Formula & Space group & Theory & Result & observed \\
\hline
NbPdCu$_{4}$ & #216 & r²SCAN & imaginary part of the interband dielectric function at 3 eV 23; imaginary part of the interband dielectric function at 5 eV 7.3 & - \\
La$_{5}$NSe$_{4}$ & #139 & r2SCAN+rVV10 & La 5d PDOS at E$_{F}$ (states/eV/La atom) 0.69; La 4f PDOS at E$_{F}$ (states/eV/La atom) 0.13; N 2p PDOS at E$_{F}$ (states/eV/N atom) 0.052; Se 4p PDOS at E$_{F}$ (states/eV/Se atom) 0.065 & - \\
Ag$_{2}$Ga$_{2}$Bi & #139 & r²SCAN & average QTAIM charge of Ag -0.29 e; average QTAIM charge of Ga 0.20 e; average QTAIM charge of Bi 0.17 e & - \\
InAlS$_{3}$ & #36 & r2SCAN+rVV10 & shear modulus G 21.7 GPa; Young's modulus 56.3 GPa; Poisson coefficient 0.30; density 3.78 g/cm^3; K 38.0 GPa; universal anisotropic index 4.0 & - \\
Cd$_{3}$Br$_{2}$ & #70 & r2SCAN+D4 & density 5.20 g/cm^3; energy relative to competing phases 181 meV per atom & - \\
CeNiScSe$_{3}$ & #63 & r²SCAN & on-site magnetic moment m_Ce 1.04 μ_B; on-site magnetic moment m_Ni -0.08 μ_B & - \\
chromous orthosilicate & #70 & vdW-DF3-opt2 & unit-cell edge length a 5.736 Å; b 9.572 Å; c-axis lattice parameter 10.998 Å & a = 5.7, b = 9.585, c = 11.165 Å (diffraction, on the paper's own axes) \\
Pd$_{8}$Al$_{2}$Se & #123 & r²SCAN & σ$_{abs}$/V for a small spherical nanoparticle in water at λ = 400–700 nm 16 μm²/μm³; σ$_{abs}$/V for a small spherical nanoparticle in water at λ = 700–1350 nm 2.9 μm²/μm³ & - \\